Simulation summary

| Crystal | Space group | Case | Theory | Remark | Result | observed |
|---|---|---|---|---|---|---|
| monoclinic ordered Ba$_{0.5}$Sr$_{0.5}$MoO$_{4}$ | Pm, no. 6 | - | r2SCAN meta-GGA | - | frequency of the highest optical mode at Γ in the computed cell 924.1 cm⁻¹; mixing enthalpy with respect to P21/m BaMoO$_{4}$ and P21/m SrMoO$_{4}$ 11.27 meV per atom | - |
| tetragonal Ti$_{6}$Nb$_{2}$Pd$_{3}$Pt | I4mm, no. 107 | - | PET-OMAD-S (machine-learned potential) | - | frequency of the highest optical mode at Γ in the computed cell 273.5 cm⁻¹ | - |
| monoclinic PbGe$_{2}$STe$_{2}$ | Cm, no. 8 | - | r2SCAN meta-GGA | - | frequency of the highest optical mode at Γ in the computed cell 213.0 cm⁻¹ | - |
| tetragonal ordered Mg$_{0.25}$Zn$_{0.75}$Te | P$\bar{4}$2m, no. 111 | lattice fixed to that of MnZn$_{3}$Te$_{4}$ | PET-OMat-S (machine-learned potential) | - | frequency of the highest optical mode at Γ in the computed cell 273.7 cm⁻¹ | - |
| monoclinic AgAsO$_{2}$ | P2$_{1}$/m, no. 11 | - | SevenNet-0 (machine-learned potential) | - | frequency of the highest optical mode at Γ in the computed cell 736.5 cm⁻¹ | - |
| orthorhombic ordered FrMnBr$_{0.5}$Cl$_{2.5}$ | Amm2, no. 38 | - | r2SCAN meta-GGA | not the ground state | frequency of the highest optical mode at Γ in the computed cell 269.1 cm⁻¹; maximum site-projected spin moment 4.555 μB; mixing enthalpy with respect to P63/mmc FrMnCl$_{3}$ and P63/mmc FrMnBr$_{3}$ 2.246 meV per atom | - |
| Au2S2IBr | P1 | - | r2SCAN+D3(BJ) | - | frequency of the highest optical mode at Γ in the computed cell 416.8 cm⁻¹; mixing enthalpy with respect to P$\bar{1}$ AuSBr and P$\bar{1}$ AuSI -2.272 meV per atom | - |
| FeAs2O | Pmc21 | -3.6% uniaxial strain along [100], other dimensions held | r2SCAN+D3(BJ) | - | frequency of the highest optical mode at Γ in the computed cell 586.9 cm⁻¹; maximum site-projected spin moment 3.135 μB; uniaxial stress σ (positive in tension) -5.656 GPa | - |
| ZnPSe3 | R-3 | - | HSE06+D3 | - | frequency of the highest optical mode at Γ in the computed cell 506.9 cm⁻¹ | - |
| MnCu2SiS4 | Pmn21 | - | r2SCAN meta-GGA | - | frequency of the highest optical mode at Γ in the computed cell 512.1 cm⁻¹; maximum site-projected spin moment 4.320 μB | ordered moment = 4.1 μB (for Mn, 2 K, neutron powder diffraction) |
| Sr4Zr3PbO12 | P-1 | - | r2SCAN meta-GGA | - | frequency of the highest optical mode at Γ in the computed cell 763.2 cm⁻¹; mixing enthalpy with respect to Pnma SrZrO$_{3}$ and Pnma SrPbO$_{3}$ 0.791 meV per atom | - |
| LiZnInSe3 | P1 | - | r2SCAN meta-GGA | - | frequency of the highest optical mode at Γ in the computed cell 380.5 cm⁻¹ | - |
| zircon-type scandium vanadate | I4$_{1}$/amd, no. 141 | - | GGA-PBEsol | - | frequency of the highest optical mode at Γ in the computed cell 921.7 cm⁻¹ | - |
| Na3VO8 | I-42m | - | GGA-PBEsol | - | frequency of the highest optical mode at Γ in the computed cell 952.0 cm⁻¹ | - |
| rhombohedral sodium bismuth sulfide (NaBiS$_{2}$) | R$\bar{3}$m, no. 166 | - | PET-OMat-S (machine-learned potential) | - | frequency of the highest optical mode at Γ in the computed cell 252.6 cm⁻¹ | - |
| tetragonal Ni$_{2}$AlGe | P4/mmm, no. 123 | - | PET-OMat-S (machine-learned potential) | - | frequency of the highest optical mode at Γ in the computed cell 308.6 cm⁻¹ | - |
| NbLuS4 | I4_1/a | - | r2SCAN meta-GGA | - | frequency of the highest optical mode at Γ in the computed cell 418.4 cm⁻¹ | - |
| tetragonal LaOs$_{2}$Si$_{2}$ | I4/mmm, no. 139 | lattice fixed to that of TbOs$_{2}$Si$_{2}$ | MACE-MPA-0 (machine-learned potential) | - | frequency of the highest optical mode at Γ in the computed cell 373.9 cm⁻¹ | - |
| orthorhombic chromium diselenide (CrSe$_{2}$) | Cmcm, no. 63 | - | rVV10 | - | frequency of the highest optical mode at Γ in the computed cell 377.5 cm⁻¹ | - |
| tetragonal ordered CsSr$_{0.5}$Ca$_{0.5}$As | P$\bar{4}$m2, no. 115 | - | GGA-PBEsol | - | frequency of the highest optical mode at Γ in the computed cell 200.2 cm⁻¹ | - |
| Mo4Cu | P-1 | - | PET-OMAD-S (machine-learned potential) | - | frequency of the highest optical mode at Γ in the computed cell 245.9 cm⁻¹ | - |
| rhombohedral Sr$_{3}$La$_{4}$O$_{9}$ | R3, no. 146 | - | r2SCAN meta-GGA | - | frequency of the highest optical mode at Γ in the computed cell 598.3 cm⁻¹ | - |